ordered BeSiAs0.5P1.5 in No. 5 by r2SCAN + spin-orbit coupling -> equilibrium electron-hole pair density of the undoped crystal at 600 K 2.4e+14 cm^-3, equilibrium electron-hole pair density of the undoped crystal at 900 K 3.1e+16 cm^-3
Sr6HoSc(BO3)6 in No. 148 by HSE06 (remark: without spin-orbit coupling) -> assured electron density-of-states effective mass (HSE06) 0.90 mₑ, minimum direct CB1–CB2 splitting near the CBM (HSE06, up to 5 eV) 0.03 eV
Cs3RuF7 in No. 127 by HSE06 -> computed E_gap 2.47 eV
MnSeAt in No. 59 by r2SCAN+rVV10 -> absolute local spin moment on Mn including SOC 4.01 Bohr magnetons, net spin moment μS from a spin-orbit calculation 4.07 μB per formula unit
FePt3 in No. 194 by r2SCAN -> average Bader volume of Fe 9.5 Å^3, average Bader volume of Pt 16.5 Å^3
SrAg2Te2 in P-3m1, electrons by HSE06 + spin-orbit coupling -> maximum power factor per unit relaxation time (PF/τ) at room temperature 1.5 ×10¹⁰ W/(m K² s), maximum power factor per unit relaxation time (PF/τ) at 600 K 3.9 ×10¹⁰ W/(m K² s), maximum power factor per unit relaxation time (PF/τ) at 900 K 10 ×10¹⁰ W/(m K² s)
Rb2HgB9Se9 in No. 2 by r2SCAN -> second-order elastic constant C24 3.7 GPa, second-order elastic constant C25 -3.0 GPa, second-order elastic constant C26 -2.4 GPa, second-order elastic constant C34 7.0 GPa, second-order elastic constant C35 -6.1 GPa, second-order elastic constant C36 -3.8 GPa
TiTaC in R3m by r2SCAN -> DOS near EF (about ±0.2 eV) 0.644 states/eV per atom, average vF 3.798 10⁵ m/s, orientationally averaged unscreened plasma frequency 4.649 eV, in-plane Drude plasma frequency 4.325 eV, c-axis Drude plasma frequency 5.236 eV, bulk resistivity × MFP, directional mean 10.01 10⁻¹⁶ Ω m²
MgCd2S3 in Cmc21 by r2SCAN shifted to the HSE06 gap -> photon energy hν at the 1 per micron onset of direct absorption 2.96 eV, computed absorption onset relative to the band gap 0.02 eV, photon energy hν at the 10 per micron onset of direct absorption 4.03 eV, absorption coefficient at 589 nm from direct transitions 0.00 per μm, η_max of an ideal 0.5 μm thick solar cell (direct transitions only) 5.0 %
AgAl2S4 in No. 111, +1% biaxial strain parallel to (001) by r2SCAN+D3(BJ)-ATM -> V/N 21.9 Å³/atom
amorphous Y53Hf47 oxide by r2SCAN with HSE06's shift (remark: a learned potential made the glass) -> computed Tauc band gap 5.506 eV, refractive index at 633 nm 2.017
Ti4CrCo10Ge5 in No. 166 by r2SCAN -> total magnetic moment per atom 0.60 μB/atom
ZrTiAl2 in P4/mmm by r2SCAN -> absolute value of eQV_zz/h at the titanium nucleus 17.0 MHz, maximum titanium nuclear quadrupole resonance (NQR) frequency 3.64 MHz, aluminum electric field gradient (Vzz) -2.42 ×10²¹ V/m², asymmetry parameter of the electric field gradient at Al 0.00, absolute value of eQV_zz/h at the aluminum nucleus 8.57 MHz, maximum aluminum nuclear quadrupole resonance (NQR) frequency 2.57 MHz
Pt2CuZn in Cmmm by PBEsol -> ν_VRH 0.354, longitudinal wave velocity of the polycrystalline aggregate 4.405 km s⁻¹, S-wave velocity of the polycrystalline material 2.096 km s⁻¹, Debye characteristic temperature from elastic data 294.3 K
epsilon-Bi2O3 in Pccn by r2SCAN (remark: doubtful: two programs disagree under PBEsol) -> lattice constant a 5.113 Å; vs lab value: a = 4.955, b = 12.73, c = 5.585 Å (293 K, diffraction, on the paper's own axes)
Na3Ni2RuO6 in C2/m by r2SCAN+U -> me* 1.40 mₑ
MgHf2Co2Ir2Al in No. 115 by r2SCAN -> bulk modulus 177 GPa
Ba2Pt4Ge3Bi in No. 115 by r2SCAN -> V/N 22.2 Å³/atom
BAs3N in No. 149, neutral N vacancy (V_{N}), N-rich by r2SCAN -> defect formation enthalpy ΔHf 7.14 eV
Rb3Sc3TiS8 in R-3m by r2SCAN+rVV10 -> E_f -1.93 eV per atom
Sr2Zn4GaSn3 in P-4m2, neutral Zn vacancy (site 3 of 3), 30-atom cell by TM -> DOS near EF (about ±0.4 eV) 0.311 states/eV per atom
Cu3BS4 in No. 121 by r2SCAN -> V/N 15.7 Å³/atom
Ta3Mo3Pt2 in No. 155 by r2SCAN -> V/N 16.4 Å³/atom
La4As2SbBi in No. 10, substitutional Lu on the La site (Lu_{La}) (next to 3 As, 2 Bi and 1 Sb), 1 out of 16 by r2SCAN+D3(BJ) -> ΔE_sub 0.75 eV
ZrH2I2Br2 in No. 12 by r2SCAN+rVV10 -> me* 0.76 mₑ
CaBi2O6 (11-21) surface in No. 162, top layer a half-occupied layer of Bi, then O, from the bulk band edges by HSE06 -> surface EA 5.05 eV
Sc3Fe2RuSi3 in No. 38, -1.2% biaxial strain parallel to (001) by PBEsol -> lattice constant a 3.343 Å, lattice parameter b 11.31 Å, lattice parameter c 6.775 Å, crystal density 5.601 g/cm3, mean nearest-neighbour distance 2.466 Å, minimum distance from Sc to its nearest neighbors 2.610 Å
BaSi6N8O in No. 44, -1.2% biaxial strain parallel to (001) by B3LYP -> computed Eg^dir 6.240 eV
Sr5As2P6 in No. 12, negative charge carriers (e⁻) by HSE06 + spin-orbit coupling -> S at carrier concentration 1e+18 cm⁻³ and T = 600 K -624 μV K⁻¹, S at carrier concentration 1e+19 cm⁻³ and T = 600 K -429 μV K⁻¹, S at carrier concentration 1e+20 cm⁻³ and T = 600 K -249 μV K⁻¹, S at carrier concentration 1e+21 cm⁻³ and T = 600 K -87 μV K⁻¹
Rh2GaAl in P4/mmm by r2SCAN -> nearest-neighbour Rh–Al distance 2.58 Å, nearest-neighbour Rh–Ga distance 2.59 Å
Li2C2O4 in No. 14 by r2SCAN -> √⟨u²⟩ per Cartesian component for Li at 0 K 0.092 Å, √⟨u²⟩ per Cartesian component for C at 0 K 0.055 Å, √⟨u²⟩ per Cartesian component for O at 0 K 0.067 Å
Mg3Ir4Ge4 in No. 71 by r2SCAN -> imaginary dielectric function ε2 (interband only) at 3 eV 14, imaginary dielectric function ε2 (interband only) at 5 eV 11